First-principles data

We ran r²SCAN on KEu(SO4)2 [No. 164] and found that its S–O nearest-neighbor distance is 1.44 angstrom, its Eu–O nearest-neighbor distance is 2.29 angstrom and its K–O nearest-neighbor distance is 2.98 angstrom.

We ran r²SCAN on a TiW4SiB2(103) slab [No. 140] and found that its surface energy is 3.5 J/m2.

When VCoB [No. 189] is calculated with r²SCAN, the vanadium site moment is 0.47 μ_B and the cobalt site moment is 1.13 μ_B.

When amorphous SiLaOx (Si:La = 76:24) is calculated with r2SCAN+rVV10 (remark: a learned potential made the glass), the Cahill-Watson-Pohl minimum thermal conductivity at T = 300 K is 0.88 W/m·K, the κ_min (Cahill-Pohl, high-T limit) is 0.97 W/m·K, the compressional wave velocity is 4.88 km/s and the transverse sound speed cT is 2.76 km/s.

We ran r²SCAN on CuGeP2 [No. 40] and found that its atomic volume is 19 Å3/atom.

We ran r²SCAN on Sr2P2S6 [No. 14] (T/K = 300) and found that its phonon thermal conductivity in the a direction inside one 100 nm grain is 1.1 W/m·K, its lattice contribution to the thermal conductivity along b within one grain of size 100 nm is 1.1 W/m·K and its phonon thermal conductivity in the c direction inside one 100 nm grain is 1.3 W/m·K.

When LuCuO2 [No. 194] is calculated with LDA, the atomic volume is 14 Å3/atom.

We ran the learned potential PET-MAD, at its own relaxed structure and not DFT's on W3Ge2 [No. 12] and found that its V0 (MLIP-relaxed structure) is 18.81 Å3/atom, its MLIP formation energy (MLIP-relaxed structures) is 0.102 eV/atom and its formation energy with respect to competing phases, with relaxations and energies from the same ML interatomic potential is 102 meV per atom.

When Y2(CN2)3 [No. 12] is calculated with a fit to the RPA's screening (on r2SCAN's bands), the inverse range of the dielectric screening is 1.38 Å⁻¹.

When Ac2BiH3 [C2/m] is calculated with r2SCAN shifted to the HSE06 gap, the computed excess of the optical onset over the energy gap is 0.29 eV, the absorption threshold for vertical transitions at α = 10 μm⁻¹ is 1.64 eV, the direct contribution to the absorption coefficient at 589 nm is 23 per μm and the ideal solar cell efficiency η (thickness L = 0.5 μm, direct absorption) is 24.7 %.

We ran BEEF-vdW on ordered In0.75Ga0.25P0.25As0.75 [No. 8] ((001) in-plane biaxial strain of -1%) and found that its atomic volume is 27 Å3/atom.

Experimentally, In (I4/mmm) has a volume of 25.49 Å³/atom (diffraction). When body-centered tetragonal In is calculated with r2SCANh, the atomic volume is 26 Å3/atom.

We ran r²SCAN on TiV5Mn6 [Cmmm] and found that its plasma frequency ωp is 4.18 eV, its square root of the mean-square Fermi velocity is 4.14 ×10⁵ m/s, its λ × ρ0 is 12.9 ×10⁻¹⁶ Ω m², its minimum unscreened plasma frequency is 4.04 eV, its largest intraband plasma frequency is 4.29 eV and its electrical resistivity times electron mean free path (ρ·λ) for transport along the best axis is 12.4 ×10⁻¹⁶ Ω m².

We ran r²SCAN on Na4FeO4 [P-1] and found that its mean combined spin moment of each Fe atom and the polarization it induces is 4 μ_B.

When Ho3Cu4Sn4 [Immm] is calculated with r²SCAN, the lightness in the CIE L*a*b* color space is 75, the CIELAB a* is -1, the b* coordinate in CIELAB colour space is -2 and the chroma C* is 2.

When Ac3WO7 [Cmcm] is calculated with r2SCAN+U, the conduction-band effective mass is 1.30 m_0.